When NaLi3NiTeO6 [C2] is calculated with HSE06, the calculated least direct gap is 4.40 eV and the calculated band gap with spin-orbit coupling is 4.33 eV.

We ran r2SCAN on orthorhombic LiBaScS₃ [#63] and found that its calculated least direct gap is 2.06 eV.

We ran GW (G0W0 from r2SCAN) on monoclinic BiS₂ [#12] and found that its calculated least direct gap is 2.18 eV, its quasiparticle weight at valence top is 0.74, its quasiparticle weight at conduction bottom is 0.79, its calculated band gap with spin-orbit coupling is 1.64 eV and its calculated least direct gap with spin-orbit coupling is 1.90 eV. Experiment gives BiS2 (monoclinic high-pressure phase, C2/m) a band gap of 1.1 eV (powder, UV-Vis-NIR spectroscopy).

When C8H14Cl4CuN4S2 [P-1] is calculated with r2SCAN+rVV10, the calculated least direct gap is 0.70 eV.

We ran HSE06 on orthorhombic CuMnNp₂O₈ [#65] and found that its calculated least direct gap is 0.90 eV.

When trigonal BaSr₂Po₃ [#164] is calculated with HSE06, the calculated least direct gap is 2.45 eV, the calculated band gap with spin-orbit coupling is 1.28 eV and the calculated least direct gap with spin-orbit coupling is 1.64 eV.

We ran HSE06 on monoclinic CuAlTe₂ [#6] and found that its calculated least direct gap is 1.56 eV, its calculated band gap with spin-orbit coupling is 1.30 eV and its calculated least direct gap with spin-orbit coupling is 1.35 eV. Measurements on CuAlTe2 (I-42d) find a band gap of 2.06 eV and a band gap of 2.06 eV (approximate).

When orthorhombic LiGe₂N₃ [#36] is calculated with r2SCAN, the calculated least direct gap is 3.48 eV. Measurements on LiGe2N3 (Cmc21) find a band gap of 4.16 eV.